When tetragonal Pd2SrAs2 (space group P4/nmm) is calculated with r2SCAN, the real dielectric function ε_1(633 nm) is -7.2 and the dielectric loss factor ε″ at 633 nm wavelength is 8.4.
When BaLi2Si (Pmmn) is measured, the volume is 25.00 Å³/atom (diffraction). When orthorhombic BaLi2Si (space group Pmmn) is calculated with r2SCAN, the cell volume per atom is 25 Å³/atom.
We ran r2SCAN+rVV10 on triclinic zinc monoantimonide (ZnSb) (space group P-1) and found that its R(450 nm) is 49 %, its R(550 nm) is 46 %, its R(633 nm) is 46 % and its R(650 nm) is 46 %.
We ran r2SCAN+rVV10 on La8Ge3PTe4 (space group R-3m) and found that its electronic density of states N(E_F) with SO coupling is 0.21 per eV per atom.
When tetragonal Ir3RhCa2As4 (space group P-4m2) is calculated with r2SCAN, the g(E_F) is 0.42 per eV per atom.
In the lab, BiBr3 (C2/m) shows a volume of 36.37 Å³/atom (diffraction). We ran rVV10 on monoclinic bismuth bromide (BiBr3) (space group C2/m) and found that its cell volume per atom is 36 Å³/atom.
We ran r2SCAN+rVV10 on CeBiBr6 (space group C2/m) and found that its energy above the hull (EAH) is 69 meV per atom, its E_coh per atom is 3.40 eV per atom, its density is 4.84 g/cm³ and its E_form (SOC) is -1.379 eV per atom.
When n-type conduction in rhombohedral CuBiP2Se6 (space group R-3) is calculated with HSE06 + SOC, the thermoelectric power at 900 K and a carrier density of 1e+18 cm⁻³ is -662 μV K⁻¹, the thermoelectric power at 900 K and a carrier density of 1e+19 cm⁻³ is -464 μV K⁻¹, the thermoelectric power at 900 K and a carrier density of 1e+20 cm⁻³ is -270 μV K⁻¹ and the thermoelectric power at 900 K and a carrier density of 1e+21 cm⁻³ is -81 μV K⁻¹.